DFT results

PBEsol+DMFT predicts that ReB2-type RuB2 has a γ of 3.018 mJ/(mol K²). In the lab, RuB2 (Pmmn) shows a Sommerfeld coefficient of 1.65 mJ/(mol K²) (from 0.085 to 3 K, from the heat capacity, on a polycrystal).
PBEsol+DMFT predicts that a (11-20) slab of HfTaNb [P3m1] (4.7 Å film) has a γ of 11.193 mJ/(mol K²).
PBEsol+DMFT gives a (11-20) slab of CoAg3Cu2 [P3m1] (4.1 Å film) a γ of 30.582 mJ/(mol K²).
PBEsol+DMFT predicts that Fe3In4 [C2/m] (at 4 GPa) has a γ of 102.55 mJ/(mol K²).
PBEsol+DMFT gives YCoAl2 [Cmcm] a γ of 9.212 mJ/(mol K²).
PBEsol+DMFT gives Cr2CN [P-6m2] (1 + 1 superlattice) a γ of 6.532 mJ/(mol K²).
PBEsol+DMFT predicts that Ru2IrSi3 [P4/mmm] has a γ of 7.710 mJ/(mol K²).
PBEsol+DMFT predicts that ordered Zr0.75Ti0.25Si [Pm] has a γ of 1.238 mJ/(mol K²).
PBEsol+DMFT predicts that HfNb3N4 [Pmm2] has a γ of 7.968 mJ/(mol K²).
PBEsol+DMFT gives a (110) slab of Pt4NiAg [P4/mmm] (5.8 Å film) a γ of 27.258 mJ/(mol K²).
PBEsol+DMFT predicts that Mo2RuAl [Immm] has a γ of 4.868 mJ/(mol K²).
PBEsol+DMFT predicts that TaMoZnPt [Pmmm] has a γ of 8.164 mJ/(mol K²).
PBEsol+DMFT gives Ni7Au [Fm-3m] a γ of 182.48 mJ/(mol K²).
PBEsol+DMFT predicts that CrRh3 [Pm-3m] has a γ of 36.192 mJ/(mol K²).
PBEsol+DMFT predicts that antiperovskite Co3ZnC has a γ of 23.835 mJ/(mol K²).
PBEsol+DMFT predicts that Y2FeC [Immm] (+1% biaxial strain in the (001) plane) has a γ of 15.416 mJ/(mol K²).